{"formula": "cubic Ni(IO₃)₂", "sg": "Pa3̄, no. 205", "xc": "r²SCAN+U", "calculated band gap Eg [eV]": 3.90}
{"formula": "orthorhombic CsNa₂Bi", "sg": "Pmmn, no. 59", "xc": "HSE", "calculated band gap Eg [eV]": 0.39}
{"formula": "tetragonal AuBSe₂", "sg": "I4̄2d, no. 122", "xc": "M08-HX", "calculated band gap Eg [eV]": 4.49}
{"formula": "monoclinic C₅FeO₅", "sg": "C2/c, no. 15", "case": "1.5 GPa", "xc": "HSE06+D3", "calculated band gap Eg [eV]": 4.79}
{"formula": "orthorhombic MgSeO₃", "sg": "Pnma, no. 62", "xc": "HSE", "calculated band gap Eg [eV]": 5.61}
{"formula": "monoclinic C₂H₆Hg", "sg": "P2₁/c, no. 14", "case": "0.5 GPa", "xc": "HSE06+D3", "calculated band gap Eg [eV]": 5.11}
{"formula": "NiSiP", "sg": "F-43m", "xc": "DFT-LDA", "calculated band gap Eg [eV]": 0.00}
{"formula": "orthorhombic CrFePt₂Pd₂Cu₂", "sg": "C222, no. 21", "xc": "PBEsol+DMFT", "remark": "not the ground state", "calculated band gap Eg [eV]": 0.00}
{"formula": "monoclinic AgNCO", "sg": "P2₁/m, no. 11", "xc": "GLLB-SC", "calculated band gap Eg [eV]": 4.85}
{"formula": "monoclinic Ba(BrO₃)₂·H₂O", "sg": "Cc, no. 9", "xc": "DD-r²SCANH with spin-orbit coupling", "calculated band gap Eg [eV]": 7.89}
{"formula": "tetragonal NiPaIrO₆", "sg": "P4₂nm, no. 102", "xc": "r²SCAN+U", "calculated band gap Eg [eV]": 0.57}
{"formula": "stannite-type Cu₂ZnGeS₄", "xc": "r²SCAN", "calculated band gap Eg [eV]": 0.77, "measured": "band gap 2.25 eV (stannite, 300 K, direct)"}
{"formula": "hexagonal LuNi₃Si₂", "sg": "P6/mmm, no. 191", "case": "+1.5% (0001) biaxial strain", "xc": "vdW-DF-C09", "calculated band gap Eg [eV]": 0.00}
{"formula": "tetragonal Nb₂VO₆", "sg": "P4₂/mnm, no. 136", "xc": "HSE", "calculated band gap Eg [eV]": 0.75}
{"formula": "cubic Ba₂MgTeO₆", "sg": "Fm3̄m, no. 225", "xc": "GGA-PBEsol", "remark": "doubtful: two programs disagree under PBEsol", "calculated band gap Eg [eV]": 2.09}
{"formula": "monoclinic Ag₂CO₃", "sg": "C2/c, no. 15", "xc": "HSE", "calculated band gap Eg [eV]": 1.91, "measured": "Ag2CO3 (monoclinic, P21/m): band gap 2.5 eV"}
{"formula": "cubic LiRhPdIn", "sg": "F4̄3m, no. 216", "xc": "r²SCAN", "calculated band gap Eg [eV]": 0.00}
{"formula": "rhombohedral TiNb₁₅Co₁₆Ge₁₂Si₄", "sg": "R3m, no. 160", "xc": "r²SCAN", "calculated band gap Eg [eV]": 0.00}
{"formula": "monoclinic CuB₂C₈N₈", "sg": "C2/m, no. 12", "xc": "HSE", "calculated band gap Eg [eV]": 4.79}
{"formula": "orthorhombic AtCl₃", "sg": "Cmc2₁, no. 36", "case": "+5.4% shear, axes [100] and [001]", "xc": "SG4", "calculated band gap Eg [eV]": 1.25}
{"formula": "cubic VW (111)", "sg": "Fd3̄m, no. 227", "case": "14.1 Å thick film", "xc": "HISS", "calculated band gap Eg [eV]": 0.00}
{"formula": "triclinic C₈H₂₈F₆N₂O₄V₂", "sg": "P1̄, no. 2", "xc": "HSE06+D3(BJ)", "calculated band gap Eg [eV]": 4.51}
{"formula": "orthorhombic Ti₆Cd₂Cu", "sg": "Fmmm, no. 69", "case": "+2.25% [010] uniaxial strain, lateral dimensions fixed", "xc": "WC", "calculated band gap Eg [eV]": 0.00}
{"formula": "GeSi7", "sg": "R3m", "xc": "B3LYP", "calculated band gap Eg [eV]": 1.75}
{"formula": "ScHfAg", "case": "(001) film, about 12 Å thick ({001} on the underlying tetragonal axes), with Li for the outermost Sc", "xc": "DFT-LDA", "calculated band gap Eg [eV]": 0.00}
{"formula": "hexagonal WTiGe₂", "sg": "P6̄m2, no. 187", "xc": "GGA-PBEsol", "calculated band gap Eg [eV]": 0.00}
{"formula": "YGaF6", "sg": "Fm-3m", "case": "-2% biaxial strain in the (001) plane", "xc": "GLLB-SC", "calculated band gap Eg [eV]": 12.32}
{"formula": "KNa2Pb3Mg3In3Se12", "sg": "P2/m", "xc": "HSE", "calculated band gap Eg [eV]": 1.38}
{"formula": "triclinic AgBiP₂S₆", "sg": "P1̄, no. 2", "case": "structure relaxed with r2SCAN+rVV10", "xc": "LAK", "calculated band gap Eg [eV]": 1.62, "measured": "band gap 1.7 eV (powder, 295 K, diffuse reflectance)"}
{"formula": "orthorhombic Ga₂TaBiO₈", "sg": "Cmmm, no. 65", "case": "6 GPa", "xc": "B3LYP", "calculated band gap Eg [eV]": 2.20}
{"formula": "tetragonal Lu₂PtO₂", "sg": "I4/mmm, no. 139", "xc": "TASK", "calculated band gap Eg [eV]": 0.00}
{"formula": "monoclinic Cs₂ZnSiS₄", "sg": "C2, no. 5", "xc": "HSE", "calculated band gap Eg [eV]": 4.51}